Computed values

With LAK, we obtain for ZrTa2C3 (P-3m1) an average volume per atom of 11.9 Å³/atom. Calculations on In3BSb4 (P-43m) with PBEsol yield an average volume per atom of 29.8 Å³/atom. With PBE, we obtain for Ni2Ga3Bi2 (R-3m) an average volume per atom of 21.3 Å³/atom. Measurements on K3AuO (Pm-3m) at ambient pressure find a volume of 28.78 Å³/atom (diffraction). With r2SCAN, we obtain for inverse perovskite K3AuO (under an applied pressure of 4.5 GPa) an average volume per atom of 24.7 Å³/atom. With r2SCAN, we obtain for K2Na3Au5H15 (C2/m) an average volume per atom of 12.6 Å³/atom. Calculations on (SOCl2)2(Cl2) (P2/c) with r2SCAN+D4 yield an average volume per atom of 25.8 Å³/atom. Calculations on pyrite-type MgO2 with r2SCAN yield an average volume per atom of 9.4 Å³/atom. Measurements on MgF2 (P42/mnm) at ambient pressure find a volume of 10.73 Å³/atom (diffraction). With PET-OMAD-S (machine-learned potential), we obtain for tetragonal MgF2 (under an applied pressure of 6 GPa) an average volume per atom of 10.4 Å³/atom. In the lab, unstrained PbS (Fm-3m) shows a volume of 26.15 Å³/atom (diffraction). With LDA, we obtain for rock-salt PbS (+1.2% (001) biaxial strain) an average volume per atom of 25.0 Å³/atom. With r2SCAN+U, we obtain for Rb2FeTiO4 (Cmc21) an average volume per atom of 18.5 Å³/atom. In experiments on BAs (F-43m), the volume is 13.63 Å³/atom (diffraction). Calculations on cubic BAs (F-43m) with r2SCAN yield an average volume per atom of 13.7 Å³/atom. Calculations on LaOsSi (P4/nmm) with r2SCAN+rVV10 yield an average volume per atom of 21.4 Å³/atom.